Computed values

Within MS0, Co2AlSn2 [P-3m1] is found to have a density of states within about 0.2 eV of the Fermi energy of 0.334 states/eV per atom. orthorhombic trititanium aluminide [Pmmn] was studied in LDA, where its density of states within about 0.2 eV of the Fermi energy equals 0.944 states/eV per atom and its ΔE relative to P63/mmc equals 20.11 meV atom⁻¹. tetragonal Ir$_2$ZnZr [P4/mmm] (under biaxial strain of -1.5% in the (110) plane) was studied in PBEsol, where its density of states within about 0.2 eV of the Fermi energy equals 0.216 states/eV per atom, its Fermi-surface average of v$_F$ equals 5.674 10⁵ m/s, its elastic strain energy equals 9.349 meV atom⁻¹ and its average in-plane stress (σ$_{xx}$ + σ$_{yy}$)/2 (tensile > 0) equals -6.519 GPa. Within TM, orthorhombic cobalt monoboride [Pnma] (under biaxial strain of -1.5% in the (010) plane) is found to have a density of states within about 0.2 eV of the Fermi energy of 0.183 states/eV per atom, an elastic strain energy of 5.858 meV atom⁻¹ and an average in-plane stress (σ$_{xx}$ + σ$_{yy}$)/2 (tensile > 0) of -8.461 GPa. Within r2SCAN+SOC, tetragonal GaPd$_5$Zr [P4/mmm] ([001] axis strained uniaxially by +2%) is found to have a density of states within about 0.2 eV of the Fermi energy of 0.164 states/eV per atom, an elastic strain energy of 2.211 meV atom⁻¹ and a uniaxial tensile stress (negative in compression) of 2.281 GPa. Within r2SCAN+rVV10, tetragonal N$_4$NbZr$_4$ [I4/m] is found to have a density of states within about 0.2 eV of the Fermi energy of 0.313 states/eV per atom. ZrTa3C3Si [R3m] was studied in SG4, where its density of states within about 0.2 eV of the Fermi energy equals 0.489 states/eV per atom. tetragonal Ge$_2$HfTa$_2$ [P4/mbm] ([110] axis strained uniaxially by +2%) was studied in HSEsol+SOC, where its density of states within about 0.2 eV of the Fermi energy equals 0.188 states/eV per atom. hexagonal Pt$_2$ScZn$_3$ [P6/mmm] was studied in r2SCAN+D3(BJ), where its density of states within about 0.2 eV of the Fermi energy equals 0.524 states/eV per atom. orthorhombic CaZn [Cmcm] (+1.2% shear deformation between [100] and [010]) was studied in PBEsol, where its density of states within about 0.2 eV of the Fermi energy equals 0.814 states/eV per atom, its elastic strain energy equals 0.214 meV atom⁻¹ and its stress in shear equals 0.217 GPa. Within r2SCAN+rVV10, C38-type manganese aluminum germanide ((110) in-plane biaxial strain of +2%, no out-of-plane cell relaxation) is found to have a density of states within about 0.2 eV of the Fermi energy of 0.363 states/eV per atom, a degree of spin polarisation around E$_F$ of 42.59 %, a maximum local spin moment of 2.741 Bohr magnetons, an elastic strain energy of 10.91 meV atom⁻¹ and an average in-plane stress (σ$_{xx}$ + σ$_{yy}$)/2 (tensile > 0) of 5.328 GPa. Measurements on unstrained MnAlGe (P4/nmm) find an ordered moment of 1.4 μB (powder, for Mn, neutron diffraction). orthorhombic NbNiSi$_3$ [Cmmm] ([001] axis strained uniaxially by -0.8%) was studied in vdW-DF3-opt2, where its density of states within about 0.2 eV of the Fermi energy equals 0.511 states/eV per atom. Within r2SCAN+SOC, tetragonal La$_4$N$_5$Zr [I4/m] is found to have a density of states within about 0.2 eV of the Fermi energy of 0.195 states/eV per atom. Within PBEsol, rhombohedral B$_4$P$_5$Sb [R3m] is found to have a density of states within about 0.2 eV of the Fermi energy of 0.099 states/eV per atom. Within SG4, monoclinic Ge$_2$Pd [C2/m] is found to have a density of states within about 0.2 eV of the Fermi energy of 0.343 states/eV per atom. BaPdGeSi2 [I4mm] was studied in PBEsol, where its density of states within about 0.2 eV of the Fermi energy equals 0.341 states/eV per atom, its shear modulus (VRH average) equals 48.31 GPa, its E$_{Hill}$ equals 121.9 GPa, its C11 equals 144.2 GPa, its C12 equals 57.37 GPa and its C13 equals 57.34 GPa. Within LDA, orthorhombic MoPtRhTa [Pmmm] is found to have a density of states within about 0.2 eV of the Fermi energy of 0.519 states/eV per atom and a Fermi-surface average of v$_F$ of 6.352 10⁵ m/s. Within OFR2, rhombohedral GaNZr$_2$ [R$\bar{3}$m] is found to have a density of states within about 0.2 eV of the Fermi energy of 0.383 states/eV per atom and a Fermi-surface average of v$_F$ of 4.602 10⁵ m/s. tetragonal ordered GaP$_{0.5}$As$_{0.5}$ [P4/mmm] (with the lattice vectors of In$_2$PAs) was studied in HSE06 (remark: doubtful), where its density of states within about 0.2 eV of the Fermi energy equals 0.545 states/eV per atom. Within PBEsol, rhombohedral Cd$_3$S$_2$Se$_2$Sn [R3m] is found to have a density of states within about 0.2 eV of the Fermi energy of 0.122 states/eV per atom. Within PBEsol, Pt4SiGe3 [Pm] (+2% biaxial strain in the (100) plane, other dimensions held) is found to have a density of states within about 0.2 eV of the Fermi energy of 0.274 states/eV per atom, an elastic strain energy of 13.48 meV atom⁻¹ and an average in-plane stress (σ$_{xx}$ + σ$_{yy}$)/2 (tensile > 0) of 6.562 GPa. Zr4GaSi [I422] (at 1.5 GPa) was studied in PBEsol, where its density of states within about 0.2 eV of the Fermi energy equals 0.742 states/eV per atom. rhombohedral Mg$_3$Ni$_4$V [R$\bar{3}$m] ([11$\bar{2}$0] axis strained uniaxially by -2.4%) was studied in PBEsol, where its density of states within about 0.2 eV of the Fermi energy equals 0.812 states/eV per atom, its elastic strain energy equals 3.174 meV atom⁻¹ and its uniaxial tensile stress (negative in compression) equals -2.988 GPa. orthorhombic ordered NaSi$_{0.75}$Ge$_{0.25}$ [Pmm2] (under biaxial strain of +0.5% in the (010) plane) was studied in r2SCAN-L, where its density of states within about 0.2 eV of the Fermi energy equals 0.276 states/eV per atom.